- RhTbZn [#62]: r2SCAN (remark: metallic, and in good metals electrons carry most of the heat) B/G 3.37, P-wave velocity VP 3.98 km/s, transverse acoustic velocity 1.84 km/s, mean sound speed 2.07 km/s, Debye temp. 232 K, minimum lattice thermal conductivity κ_min 0.61 W/(m·K)
- In₃Os [#136]: r2SCAN average electron effective mass 0.58 m₀
- Cu₂O₄Sc [#15], (110)-oriented surface: r²SCAN+U (remark: may be polar) surface formation energy 1.46 J/m²
- A15 IrV₃, ε = +3% along [001], all other strain components zero: r²SCAN+SOC DOS within ~0.2 eV of EF 0.547 states/eV per atom, strain energy 17.12 meV atom⁻¹, stress along the uniaxial loading direction (positive for tension) 13.11 GPa
- KBe2B3O7 [C2/c], holes: r²SCAN with spin–orbit coupling Seebeck coefficient S at T = 600 K and doping concentration 1e+18 cm⁻³ 797 μV K⁻¹, Seebeck coefficient S at T = 600 K and doping concentration 1e+19 cm⁻³ 599 μV K⁻¹, Seebeck coefficient S at T = 600 K and doping concentration 1e+20 cm⁻³ 401 μV K⁻¹, Seebeck coefficient S at T = 600 K and doping concentration 1e+21 cm⁻³ 206 μV K⁻¹
- Co₅Ti₆W [#71]: r2SCAN C44 81.7 GPa, C55 94.2 GPa, C66 82.3 GPa
- I₄O₃W₂ [#10]: HSE06 computed energy band gap 0.00 eV
- Sr2PtTiO6 [I4/m]: r2SCAN (remark: has imaginary modes) static dielectric constant ε0 30.9
- cubic InP(100) on tetragonal MgSiAs₂(001), lattice match 2: r²SCAN+rVV10 with HSE06 band edges (remark: not checked against measurements) valence band step from MgSiAs₂ to InP -0.10 eV, conduction band step from MgSiAs₂ to InP -0.48 eV
- Ni: r2SCAN G (polycrystalline average) 110 GPa, polycrystalline Young's modulus E 283 GPa, effective isotropic Poisson ratio 0.286, single-crystal elastic constant C11 314 GPa, single-crystal elastic constant C33 314 GPa, single-crystal elastic constant C44 149 GPa; vs measured: shear modulus 76 GPa (electroformed), Young's modulus 205 GPa (fcc, 288 K), Poisson's ratio 0.3 (fcc), C11 246.5 GPa (fcc), C44 123.5 GPa (fcc, single crystal, 300 K)
- Ba2Zn4Ga3Ge [C222]: HSE03 DOS within ~0.4 eV of EF 0.407 states/eV per atom
- NV₂Zr [#129]: HSE06 formation energy per atom -0.96 eV/atom
- IIn [#63], n-type conduction: r²SCAN with spin–orbit coupling peak thermoelectric power factor per relaxation time at 300 K 12 ×10¹⁰ W/(m K² s), peak thermoelectric power factor per relaxation time at 600 K 41 ×10¹⁰ W/(m K² s), peak thermoelectric power factor per relaxation time at 900 K 75 ×10¹⁰ W/(m K² s)
- F₉FrRa₂Zn₂ [#160]: HSE06 computed min. direct gap 6.97 eV, computed band-gap energy (incl. SOC) 6.42 eV, computed minimum direct band gap with spin-orbit coupling 6.42 eV
- B2 CoZr [#221]: r2SCAN 4d-projected electron count per Zr site in the occupied bands 3.2, barycentre of the filled part of the Zr 4d band referenced to the Fermi energy -2.40 eV, 3d-projected electron count per Co site in the occupied bands 7.7, barycentre of the filled part of the Co 3d band referenced to the Fermi energy -2.45 eV
- GePS [Pnna]: r²SCAN+rVV10 interlayer spacing in the crystal 5.69 angstrom, minimum interlayer atom–atom distance 3.53 angstrom
- AmGaO₃ [#194]: r²SCAN shifted to the HSE06 gap computed optical absorption onset relative to Eg 0.04 eV, direct absorption edge (α = 10 μm⁻¹) 2.66 eV, optical absorption coefficient for vertical transitions at a wavelength of 589 nm 0.89 per μm, ideal solar cell efficiency for a 0.5 μm thick absorber with direct absorption only 18.8 %
- GePtTe [#31]: r2SCAN N(EF) with SOC 0.12 per eV per atom
- spinel S₄Sc₂Zn: r2SCAN electron polaron coupling constant α 0.808, binding energy of the electron polaron 36 meV, polaron-renormalized electron effective mass 0.36 m₀, Fröhlich coupling constant α for holes 1.23, polaron binding energy Ep (holes) 55 meV, m* (hole polaron) 1.0 m₀
- BiPtSe [#198], (100)-oriented surface: RPBE RPBE adsorption energy of H -0.27 eV
- Al₄N₃Sb [#25]: PBEsol lowest q = 0 optical phonon frequency ν_opt (minus sign if imaginary) 104.6 1/cm
- Bi₂Pd₃S₂ [#199]: r2SCAN modulus of rigidity (G) 15.2 GPa, Young modulus 42.6 GPa, ν 0.40, density ρ 9.02 g cm⁻³, hydrostatic bulk modulus 72.3 GPa, universal anisotropic index 0.28
- beta-F₃Y, V_F defect, 8d site (0.17, 0.56, 0.88): HSE06 (remark: further charges may be stable) photoluminescence linewidth at 300 K for recombination of a valence-band hole with the defect in charge state 0 0.78 eV
- Ga₄NiRh₅ [#123]: r2SCAN absorptive part of the interband relative permittivity at 0.5 eV 29, absorptive part of the interband relative permittivity at 0.75 eV 23, absorptive part of the interband relative permittivity at 1 eV 30, absorptive part of the interband relative permittivity at 1.25 eV 27, absorptive part of the interband relative permittivity at 1.5 eV 28, absorptive part of the interband relative permittivity at 2 eV 23
- cubic CaF₂(111)/cubic RbBr(100) interface: r²SCAN+rVV10 work of separation 0.243 J/m², closest atomic contact across the interface 2.91 angstrom, potential step due to the interface dipole 0.572 eV
- CuIrS₂ [#166]: PBEsol computed lowest direct band-gap energy E_dir 1.146 eV
- Ru2Si on diamond(111): r2SCAN specific interfacial energy 3.65 J/m²
- alpha-Bi₂O₁₁Ti₄, (20-1)-oriented surface, top layer O (out of BiTiO₂), then BiTiO (out of BiTiO₂) and O, from the bulk band edges: HSE06 surface ionization potential 6.87 eV
- GeSi2O6 [P43212], (103) surface: r2SCAN (remark: may be polar) surface formation energy 1.51 J/m²
- Sc5Cu2 [C2/c]: r2SCAN Sc 3d projected DOS at the Fermi level (states/eV per Sc atom) 0.88, Cu 3d projected DOS at the Fermi level (states/eV per Cu atom) 0.061
- CaP₂Rh₂ [#139]: r2SCAN λe-ph 0.57, proportion of the total e-ph coupling strength λ carried by the three lowest-lying branches 23 %, superconducting Tc 3.2 K, Tc^aniso 3.3 K, superconducting transition temperature from the McMillan formula 3.7 K, Tc^AD 3.7 K
- C₄H₁₂N₁₄O₂ [#14]: r²SCAN+rVV10 volume 8.7 Å3/atom; vs measured: volume 9.15 Å³/atom (293 K, diffraction)